{"formula": "Mg5CuZn4", "sg": "P4/mmm", "xc": "r²SCAN", "modulus of elasticity in shear [GPa]": 25.2, "Young's modulus (Y) [GPa]": 66.5, "Poisson's ratio": 0.32, "theoretical density [g/cm³]": 4.39, "bulk modulus −V(∂P/∂V) [GPa]": 60.9, "universal anisotropy index A^U": 7.7}
{"formula": "cubic gallium phosphide", "case": "pair made of S substituting for P and S substituting for P", "xc": "HSE", "association energy for p-type limit, E_F = E_v (isolated defects minus complex) [eV]": -0.33, "association energy for E_F = E_v + E_g/2 (isolated defects minus complex) [eV]": -0.33}
{"formula": "La6SrTe8", "sg": "Fm-3m", "xc": "r²SCAN+rVV10", "modulus of elasticity in shear [GPa]": 26.2, "Young's modulus (Y) [GPa]": 67.1, "Poisson's ratio": 0.28, "theoretical density [g/cm³]": 6.00, "bulk modulus −V(∂P/∂V) [GPa]": 50.4, "universal anisotropy index A^U": 2.7}
{"formula": "Zr6CN2", "sg": "P-31m", "xc": "r²SCAN", "interband ε_2 at 0.5 eV": 22, "interband ε_2 at 0.75 eV": 26, "interband ε_2 at 1 eV": 26, "interband ε_2 at 1.25 eV": 20, "interband ε_2 at 1.5 eV": 17, "interband ε_2 at 2 eV": 16}
{"formula": "In3PAs2", "sg": "Imm2", "case": "ε_biax = -0.8% in the (001) plane", "xc": "HSE", "calculated E_g [eV]": 0.7, "experiment": "unstrained In3PAs2 (alloy, F-43m): band gap 0.7 eV (0 K, transmission edge and photoluminescence)"}
{"formula": "LaVO4", "sg": "P21/c", "case": "Si on V's site", "xc": "HSE", "remark": "further charges may be stable", "(0/−) level relative to the valence band maximum [eV]": 1.02, "(0/−) level's depth below the conduction band minimum [eV]": 4.13}
{"formula": "CdCu2O4", "sg": "I41/a", "case": "at T = 600 K", "xc": "r²SCAN", "third-order anharmonic force in classically sampled thermal configurations as a percent of the harmonic force": 21, "100 × τ_4ph⁻¹/τ_total⁻¹ for heat-carrying modes": 12, "percentage contribution of tunneling to thermal conductivity": 12}
{"formula": "AuZr3Hf3Sb2", "sg": "P-62m", "xc": "r²SCAN", "reflectivity (450 nm) [%]": 48, "reflectivity (550 nm) [%]": 53, "reflectivity (633 nm) [%]": 53, "reflectivity (650 nm) [%]": 55}
{"formula": "α-nitrogen", "sg": "Pa-3", "xc": "r²SCAN+rVV10", "max. phonon frequency [cm^-1]": 2415, "average phonon frequency ⟨ω⟩ [cm^-1]": 454, "equivalent Debye temperature for the first phonon frequency moment [K]": 870, "maximum phonon gap width Δω_max [cm^-1]": 2318, "phonon zero-point energy E_ZP [meV per atom]": 84.4, "gravimetric heat capacity at constant volume (298 K) [J/g·K]": 1.47, "experiment": "Debye temperature 68 K (low-temperature form, calorimetric, from low-temperature heat capacity)"}
{"formula": "trigonal lithium hexafluorozirconate", "xc": "PBE0", "lattice parameter along the a axis [Å]": 4.989, "cell parameter along the c axis [Å]": 4.659, "experiment": "a = 4.973, c = 4.658 Å (diffraction)"}
{"formula": "AuAgIr2Y4C2", "sg": "I4/mmm", "xc": "rMS-RPBEl", "E_f [eV/atom]": -0.6}
{"formula": "anatase titanium dioxide", "sg": "I41/amd", "case": "pair made of F substituting for O and Mg substituting for Ti", "xc": "HSE", "remark": "the host may rearrange around F_O–Mg_Ti(+1)", "association energy for (F_O–Mg_Ti)• from F_O• + Mg_Ti× (isolated defects minus complex) [eV]": 0.40}
{"formula": "ScGeSbO6", "sg": "P42nm", "xc": "r²SCAN", "maximum Pockels coefficient r_max [pm/V]": 0.20, "(n³r)_max [pm/V]": 1.94, "largest electro-optic n³r normalised to the permittivity along the field [pm/V]": 0.16}
{"formula": "Ta2Mg3O8", "sg": "C2/c", "case": "free carriers (electrons)", "xc": "HSE06 + spin-orbit coupling", "remark": "The electrons are so heavy that they may hop rather than move in bands, which the calculation assumes", "S at carrier concentration 1e+18 cm⁻³ and T = 600 K [μV/K]": -814, "S at carrier concentration 1e+19 cm⁻³ and T = 600 K [μV/K]": -616, "S at carrier concentration 1e+20 cm⁻³ and T = 600 K [μV/K]": -417, "S at carrier concentration 1e+21 cm⁻³ and T = 600 K [μV/K]": -219}
{"formula": "ZrNbW4", "sg": "F-43m", "xc": "r²SCAN", "average volume per atom [Å³ per atom]": 18}
{"formula": "Au5AgSi", "sg": "P4/mmm", "xc": "r²SCAN", "σ_abs/V for a small spherical nanoparticle in water at λ = 400–700 nm [μm²/μm³]": 24, "σ_abs/V for a small spherical nanoparticle in water at λ = 700–1350 nm [μm²/μm³]": 2.9}